We ran r²SCAN on the (100) face of Zn4OS3 in P-43m (terminated by half a layer of Zn over OS, from the bulk band edges) and found that its valence band maximum below the vacuum level is 5.62 eV.

When Zr6Al2S in P21/c is calculated with r²SCAN, the volume is 21.1 Å³ per atom.

We ran PET-OMAD-S (machine-learned potential) on ZrOs in R-3m and found that its volume is 17.1 Å³ per atom. Measurements on ZrOs (Pm-3m) find a volume of 17.37 Å³/atom (diffraction).

When Sr2HgMoO6 in I4/m is calculated with GGA-PBEsol, the E_f is -2.13 eV atom⁻¹.

We ran r²SCAN on Cs2PaO4 in I4/mmm and found that its maximum spin moment within an atomic sphere is 0.26 Bohr magnetons.

We ran HSE06 + SOC on n-type carriers in Na2ZnGe2S6 in Cc and found that its thermopower S with 1e+18 carriers/cm³ at 300 K is -519 μV K⁻¹, its thermopower S with 1e+19 carriers/cm³ at 300 K is -322 μV K⁻¹, its thermopower S with 1e+20 carriers/cm³ at 300 K is -143 μV K⁻¹ and its thermopower S with 1e+21 carriers/cm³ at 300 K is -20 μV K⁻¹.

We ran r²SCAN on a neutral vacant O site (Va_O) in Ba4BiInO8 in Cmmm (lattice site 8o, fractional coordinates 0.25, 0, 0.24, O-rich environment) and found that its energy of formation with atoms fixed at their unrelaxed positions is 3.63 eV and its net magnetic moment change Δμ is 0.0 Bohr magnetons.

When Li3Cu2W4O16 in P1 is calculated with r²SCAN, the magnetization M is 0.00 Bohr magnetons per atom.